Calculated properties

Q: What does r2SCAN give for Ta3Se4 [P63/m, No. 176]?
A: The high-frequency edge of the phonon DOS is 262 cm⁻¹, the ⟨ωph⟩ is 161 cm⁻¹, the TD derived from the average phonon frequency is 308 K, the largest phonon DOS gap is 7 cm⁻¹, the vibrational zero-point energy is 29.9 meV/atom and the gravimetric heat capacity at constant volume (298 K) is 0.192 kJ/(kg K).

Q: What does r2SCAN give for the (10-11) surface of Ba7Pd(BO3)6 [R-3] (ending in B over O, from the bulk band edges)?
A: The surface electron affinity is 3.75 eV.

Q: What does r2SCAN+U give for K4TlPu3O12 [I4/m, No. 87]?
A: The opposite-spin valence band edge below the VBM is 0.11 eV and the width of the fully spin-polarized energy window above the CBM is 0.33 eV.

Q: What does r2SCAN give for Y2Ir3Pd2B4 [Fmmm, No. 69]?
A: The reflection dip wavelength λ_dip is 400 nm and the dip reflectivity R_dip is 35 %.

Task: estimate the r2SCAN+U result for a neutral oxygen monovacancy in V7(BO3)8 [R-3, No. 148].
Answer: E_vac (most electronegative element) 4.08 eV and vacancy-induced change in total magnetic moment 2 μB

Q: What does r2SCAN shifted to the HSE06 gap with spin–orbit coupling give for PbGa2I2Br2 [C2/m]?
A: The long-wavelength refractive index is 2.52, the ε∞ is 6.33, the index of refraction at 589 nm is 2.86, the long-wavelength Δn is 0.190, the Δn at 589 nm is 0.332 and the E_onset (direct absorption, α = 1/μm) is 2.50 eV.

Q: What does SCAN give for Cr23C6 [Fm-3m, No. 225] (remark: doubtful: it includes the strain energy of another functional's geometry)?
A: The formation energy is -0.06 eV atom⁻¹.
Experimentally, it has a formation enthalpy of -87.2 kcal/mol (298 K).

Q: What does HSE06 give for P on Mo's site in 2H-MoS2 [P63/mmc] (remark: further charges may be stable)?
A: The acceptor ionization energy (0/-) is 0.44 eV and the charge-state transition level (0/-) under the CBM is 1.01 eV.

Task: estimate the r2SCAN result for Sc5PS5 [C2/m, No. 12].
Answer: volume-normalised absorption cross-section of a small spherical particle in water over 400–700 nm 6.4 μm²/μm³ and volume-normalised absorption cross-section of a small spherical particle in water over 700–1350 nm 22 μm²/μm³

Task: estimate the r2SCAN result for ScHf4In5 [P4/mmm, No. 123].
Answer: abs(m_spin) on Sc (SOC) 0.45 μB and total spin magnetic moment with spin-orbit coupling 0.54 μB per formula unit

Q: What does PBEsol give for Ta2Rh2In [I4/mmm, No. 139]?
A: The volume per atom is 16.6 Å³/atom.

Q: What does r2SCAN and r2SCAN+rVV10 give for lead sesquioxide [Cmcm, No. 63]?
A: The static dielectric constant ε0 is 31.0.
Experiment gives Pb2O3 (P21/c) a static permittivity of 15 (powder, 300 K, dielectric measurement).

Task: estimate the r2SCAN result for CaAg2GaAl [Imm2, No. 44].
Answer: unscreened free-electron (Drude) plasma energy 6.09 eV, lowest principal unscreened plasma frequency 5.76 eV, lowest plasmon energy 11.35 eV, quasi-static Q_LSPR (−ε1/ε2) at 633 nm 0.50, solar-weighted absorptance of an optically thick sample 32 % and visible light transmittance of a 10 nm film 29 %

Task: estimate the HSE06 result for Ba2SrAs2 [P21/c].
Answer: calculated VBM–CBM gap 1.48 eV

Q: What does HSE06 give for Na2PmSmS4 [P2/m, No. 10] (remark: 4f levels left out)?
A: The calculated VBM–CBM gap is 3.10 eV.

Q: What does r2SCAN give for the (21-30) D019 Fe3Ge surface?
A: The work function is 4.35 eV.

Task: estimate the r2SCAN result for Ta4Ru [I4/m, No. 87].
Answer: formation energy -0.26 eV atom⁻¹

Task: estimate the r2SCAN+U result for YCoB5O10 [P21/c, No. 14].
Answer: principal EFG component Vzz at the Y site -12.3 ×10²¹ V/m², EFG asymmetry parameter η at the Y site 0.49, principal EFG component Vzz at the Co site 7.19 ×10²¹ V/m², EFG asymmetry parameter η at the Co site 0.72, magnitude of the Co quadrupole coupling constant 73.0 MHz and max. NQR freq. (Co) 14.8 MHz

Q: What does r2SCAN+U give for PbMn3(CO3)4 [R32, No. 155]?
A: The VB1–VB2 splitting in the spin channel of the VBM is 0.03 eV.

Task: estimate the r2SCAN+rVV10 shifted to the HSE06 gap result for beta-tin selenide.
Answer: calculated energy difference ΔE (absorption onset minus band gap) 0.30 eV, E_onset (direct absorption, α = 10/μm) 1.44 eV, α_dir(589 nm) 59 per μm and ideal solar conversion efficiency of a 0.5 micron thick PV cell without phonon-assisted absorption 11.2 %

Task: estimate the r2SCAN+rVV10 result for Al0.61Hf0.18Si0.14Zr0.07O1.7 glass (remark: a learned potential made the glass).
Answer: minimum thermal conductivity κ_min at 300 K from the Cahill model 1.2 W/m-K, high-T Cahill-Watson-Pohl minimum thermal conductivity 1.5 W/m-K, longitudinal sound velocity 6.36 km s⁻¹ and transverse sound velocity 3.43 km s⁻¹

Q: What does r2SCAN give for Ca2AgAu2Zn [Ibam, No. 72]?
A: The N(EF) is 0.49 per eV per atom.

Q: What does r2SCAN give for Gd3PuB24 [P4/mmm]?
A: The magnetization M is 0.00 Bohr magnetons per atom.

Task: estimate the r2SCAN result for SrPd2InGa [P4/nmm, No. 129].
Answer: orbital-resolved DOS at EF for Sr 4d (eV⁻¹ per Sr atom) 0.41, orbital-resolved DOS at EF for Pd 4d (eV⁻¹ per Pd atom) 0.24, orbital-resolved DOS at EF for In 5s (eV⁻¹ per In atom) 0.067, orbital-resolved DOS at EF for In 5p (eV⁻¹ per In atom) 0.64, orbital-resolved DOS at EF for Ga 4s (eV⁻¹ per Ga atom) 0.085 and orbital-resolved DOS at EF for Ga 4p (eV⁻¹ per Ga atom) 0.51

Q: What does r2SCAN give for Ca2RhZn3 [P63/mmc, No. 194]?
A: The principal EFG component Vzz at the Zn site is -3.21 ×10²¹ V/m², the EFG asymmetry parameter η at the Zn site is 0.99, the magnitude of the Zn quadrupole coupling constant is 9.47 MHz and the max. NQR freq. (Zn) is 2.51 MHz.

Task: estimate the r2SCAN with spin–orbit coupling result for electrons in the conduction band of Sr2Mg3H10 [C2/m, No. 12].
Answer: maximum power factor per unit relaxation time (PF/τ) at 300 K 7.0 ×10¹⁰ W/(m K² s), maximum power factor per unit relaxation time (PF/τ) at 600 K 16 ×10¹⁰ W/(m K² s) and maximum power factor per unit relaxation time (PF/τ) at 900 K 26 ×10¹⁰ W/(m K² s)

Q: What does r2SCAN give for Gd5Ir2 [C2/c]?
A: The largest sphere-integrated spin magnetisation is 7.19 μB and the relative energy of the lowest-lying non-altermagnetic spin structure (lowest altermagnet taken as zero) is -18 meV per magnetic atom.

Q: What does r2SCAN give for BaSrTiO4 [I4mm, No. 107]?
A: The E(VB) − E(VB−1) is 0.02 eV.

Q: What does HSE06 give for BaV(PO4)2 [P-1]?
A: The calculated smallest direct band-gap energy Eg,dir is 2.67 eV.

Q: What does r2SCAN give for the (100) La2W2O9 surface [P-1, No. 2]?
A: The cation-site H2O adsorption energy is -0.93 eV, the cation-site NH3 adsorption energy is -0.96 eV and the adsorption energy difference (H2O minus NH3) at a metal or metalloid cation site is 0.03 eV.

Task: estimate the PBEsol result for Cs2H2Te [C2/c].
Answer: formation energy -0.64 eV atom⁻¹

Task: estimate the r2SCAN with HSE06 band edges result for a substitutional nitrogen impurity at the oxygen site in Bi3InMo2O12 [C2/c, No. 15] (crystallographic site 8f, atomic coordinates (0.09, 0.48, 0.09)).
Answer: 0–0 transition energy for electron capture starting from charge state 0 2.84 eV, relaxation energy E_rel (electron capture, initial charge 0) 0.74 eV, mean phonon energy Eph for capture of an electron by the 0 charge state 48 meV, lower bound to the Huang-Rhys S factor for electron capture at a centre in charge state 0 15.3, classical electron capture barrier for charge state 0 1.48 eV and PL band maximum ħω_max for radiative capture of a CBM electron in charge state 0 2.10 eV